Simulation summary

Within r²SCAN+rVV10, K2Na3IO6 (space group C2/m) is found to have a max. Brillouin FOM (n⁷p²/ρv) of 32.8 10⁻⁹ m² s/kg, an orientation-averaged dn/dp of 3.29 10⁻³ per GPa, a stress-optical constant C_max of 3.2 per TPa and a largest longitudinal-mode acousto-optic figure of merit of 1.00 10⁻¹⁵ s³/kg. Within r²SCAN+rVV10, Cu2GaTe2I (space group I-4m2) is found to have an enthalpy of formation of -0.26 eV atom⁻¹. Within DFT-r2SCAN, Ru2SiP (space group P21) (no spin) is found to have an enthalpy of formation of -0.51 eV atom⁻¹. HfWO5 (space group C2/c) was studied in DFT-PBE, where its density equals 5.89 g/cm³, its E_hull (compound itself excluded from the hull) equals 70 meV atom⁻¹ and its cohesive energy (E_coh) equals 7.00 eV atom⁻¹. Cs2K3AgAs2 (space group R3m) was studied in r²SCAN+rVV10, where its density equals 3.88 g/cm³, its E_hull (compound itself excluded from the hull) equals 5 meV atom⁻¹ and its cohesive energy (E_coh) equals 2.19 eV atom⁻¹. Al2Mo (space group P4/mmm) was studied in PW91, where its DOS within ~0.4 eV of EF equals 0.468 states/eV per atom. Within DFT-r2SCAN, CoOs2Ir5 (space group P4/nmm) is found to have a density of 21.00 g/cm³, a cohesive energy (E_coh) of 7.04 eV atom⁻¹ and a D(EF) of 0.80 per eV per atom. Within HSEsol, Al2Te2Se (space group Imm2) is found to have a net magnetic moment μ of 0.00 μ_B/atom. Within r²SCAN+rVV10, Ba2ZrSe4 (space group P42/ncm) is found to have a frequency of the lowest-lying optical mode of 25 1/cm and a maximum zone-center phonon frequency with LO-TO splitting of 288 1/cm. Within PBEsol, for the best-conducting or the mean polarisation, MgCuAl (space group Imma) (wavelength: 250, thickness: 10) is found to have a lowest plasmon resonance energy (max-conductivity or avg. polarization) of 14.31 eV. Within DFT-PBEsol, InAlN2 (space group R3m) (+3% biaxial strain in the (0001) plane) is found to have an elastic stiffness constant C13 of 72.50 GPa, an elastic stiffness constant C33 of 296.3 GPa, an elastic stiffness constant C44 of 65.20 GPa, an E(ε) − E(0) of 22.72 meV atom⁻¹, a mean in-plane stress σ∥ (positive = tensile) of 9.065 GPa and a ν (Hill average) of 0.270. EuBe2Ge2 (space group I4/mmm) was studied in DFT-r2SCAN, where its density equals 6.40 g/cm³, its E_hull (compound itself excluded from the hull) equals 16 meV atom⁻¹, its cohesive energy (E_coh) equals 3.86 eV atom⁻¹ and its D(EF) equals 0.23 per eV per atom. TaVC2 (space group P-3m1) was studied in DFT-r2SCAN, where its resistivity ρ at 300 K equals 30.9 μΩ-cm. Within VASP (PBE+U), 400-nm-thick C-containing Ga15In21N36 with a background doping of 1 × 10¹⁷ cm⁻³ is found to have an energy of the defect level above the VB edge of 0.6760 eV, an open circuit voltage (Voc) of 0.974 V and a solar cell efficiency η of 8.63 %. AgZnPS4 (space group I-4) was studied in SCAN, where its calculated band gap equals 2.71 eV. When AgZnPS4 (phase not stated) is measured, the band gap is 2.76 eV. Rb2LiUH6 (space group Fm-3m) was studied in DFT-r2SCAN, where its calculated lowest direct bandgap equals 0.38 eV. layered perovskite Li2SrTa2O7 (space group I4/mmm) was studied in DFT-HSE06, where its calculated band gap equals 3.69 eV. In experiments on it, the band gap is 3.9 eV (powder, diffuse reflectance). Within DFT-r2SCAN, ScGaN2 (space group R-3m) is found to have a volume of 10.4 A^3/atom. UNF (space group P4/nmm) was studied in DFT-r2SCAN, where its largest atom-resolved magnetic moment equals 1.65 μ_B, its spontaneous magnetization equals 0.00 T and its energy of the lowest non-ferromagnetic order relative to the ferromagnetic state equals -2 meV per magnetic atom. Li4GeO3(O2) (space group Pm) (metal: Li, role: anode) was studied in DFT-r2SCAN, where its average voltage vs. Li down to 0.05 V equals 1.24 V, its specific capacity Q for Li at potentials ≥ 0.05 V equals 1449 mAh/g and its volume change on Li uptake down to 0.05 V equals 134 %. Rb2Cr3Mo3S6 (space group P-6) was studied in r²SCAN+rVV10, where its net magnetic moment μ equals 0.00 μ_B/atom. Within r²SCAN+U, brownmillerite Sr2CoGaO5 (space group Pnma) is found to have a volume of 13.4 A^3/atom. Within PET-OMat-S (machine-learned potential), Ta2V2GeSi7 (space group Imm2) is found to have a VRH shear modulus G of 103.9 GPa, a Young's modulus (Voigt–Reuss–Hill average) of 258.0 GPa, a ν (Hill average) of 0.242, an isotropic aggregate VP of 6.527 km s⁻¹, a transverse wave speed cT in a polycrystalline solid of 3.810 km s⁻¹ and a θD from the mean sound velocity of 519.9 K. Within DFT-PBE, zincblende SiC (+1% biaxial strain in the (001) plane) is found to have a hole effective mass mh* harmonically averaged over directions of 0.485 m_e, an E(ε) − E(0) of 2.616 meV atom⁻¹ and a mean in-plane stress σ∥ (positive = tensile) of 4.123 GPa. In the lab, unstrained SiC (3C, F-43m) shows a hole mass of 0.45 m_e. VO (space group C2/m) (transition: Néel) was studied in r²SCAN linear response, Monte Carlo, where its AFM transition temperature T_N from linear-response Jij equals 845 K. marcasite FeS2 was studied in GLLB-SC (remark: doubtful), where its effective mass of electrons equals 1.45 m_e. Within DFT-r2SCAN, Hf2GeSi (space group P-4m2) (no spin) is found to have a calculated lowest direct bandgap of 0.07 eV. Within MACE-MPA-0 (machine-learned potential), NaAg2Al3O6 (space group C2/m) is found to have a maximum zone-centre vibrational frequency of the computational cell of 583.9 1/cm. FeGaGe (space group P4/nmm) (double counting: fixed, kelvin: 600) was studied in PBEsol+DMFT at 600 K with a fixed double counting, where its proportion of states on the magnetic ions at the poorer edge of the DMFT band gap, defined as 0 if the gap is absent or set by a broad band equals 0.0 %. Li25Lu6Ir5 (space group P4/mmm) was studied in DFT-r2SCAN, where its enthalpy of formation equals -0.28 eV atom⁻¹. Within DFT-r2SCAN, CaLaCu (space group P21/m) is found to have a net magnetic moment μ of 0.19 μ_B/atom. Within r²SCAN+rVV10, Na3As-type Na3Sb is found to have a density of 2.75 g/cm³, an E_hull (compound itself excluded from the hull) of -84 meV atom⁻¹ and a cohesive energy (E_coh) of 2.11 eV atom⁻¹. As measured, it has a density of 2.67 g/cm³ (Na3As type).